Computed values

* UTl$_{2}$CsCl$_{6}$ [R3, No. 146]: r2SCAN+U net magnetic moment 0.30 μB per atom
* C49 ZrSi$_{2}$, at a pressure of 9 GPa: r²SCAN lowest optical phonon at the zone centre (negative if imaginary) 174.3 cm⁻¹
* NpHg$_{3}$Se$_{2}$Cl$_{6}$ [C2/m, No. 12]: r2SCAN+U other spins edge below the valence band top 0.31 eV, other spins edge above the conduction band bottom 0.00 eV
* MnMgSi$_{2}$O$_{6}$ [C2/c, No. 15], (001) surface plane, top layer O, then O and SiO, from the bulk band edges: r2SCAN+U surface ionization energy 5.68 eV
* Bi$_{3}$SbSe$_{2}$Te$_{4}$ [Pm, No. 6], +1% isotropic strain within the (010) plane: evGW0@r2SCAN calculated smallest direct gap 0.635 eV
* Pm-3m BaZrO3(100) on P42/mnm RuO2(100): r2SCAN+rVV10 (remark: this method missed its lab check) electronic permittivity of the film along the normal 4.51
* Pd$_{2}$Mg [Pnma, No. 62]: r²SCAN electrons per atom (filled shells, Pd 4d) 9.6, band centre from the Fermi level (filled shells, Pd 4d) -2.61 eV
* Sr(NO3)2 [Fdd2]: r²SCAN volume 13.4 Å³ per atom [measured: Sr(NO3)2 (Pa-3): volume 13.23 Å³/atom (diffraction)]
* La$_{5}$Li$_{5}$Si$_{4}$N$_{12}$ [P$\bar{4}$b2, No. 117], $\mathrm{Li_{La}}$ defect, 2d position, fractional coordinates 0, 0.5, 0.5: DD-RSH-CAM transition level above valence band (+3/+2) 0.39 eV, transition level below conduction band (+3/+2) 3.61 eV, transition level above valence band (+2/+1) 0.94 eV, transition level below conduction band (+2/+1) 3.05 eV, transition level above valence band (+1/-1) 1.07 eV, transition level below conduction band (+1/-1) 2.92 eV
* Pd$_{4}$YLa$_{3}$O$_{10}$ [Pm, No. 6]: PBEsol bulk modulus 147 GPa
* GaOsO$_{4}$ [P2$_{1}$/c, No. 14], +1% isotropic strain within the (100) plane: PBEsol volume 10.6 Å³ per atom
* In3AsTe3 [Cm]: r2SCAN+rVV10 formation energy -0.39 eV per atom